Simulation summary

Hf4ZnInC2 (P-6m2)
functional: r2SCAN meta-GGA
quadrupole coupling size (In): 475 MHz
highest NQR line (In): 79.2 MHz
field gradient Vzz (C): 0.24 ×10²¹ V/m²
field gradient's asymmetry (C): 0.00

Na3ScAl2Se6 (C2/m)
functional: r2SCAN meta-GGA
distance to the next valence band: 0.00 eV

C12H4F4I2O2 (P-1)
functional: rVV10
volume: 13.5 Å³ per atom
lab value: volume 14.75 Å³/atom (296 K, diffraction)

Pnma CaZrO3(100)/Fm-3m CaF2(110) interface, lattice match 2
functional: r2SCAN+rVV10 with HSE06 band edges
valence offset (film less substrate): 2.96 eV
conduction offset (film less substrate): -0.900 eV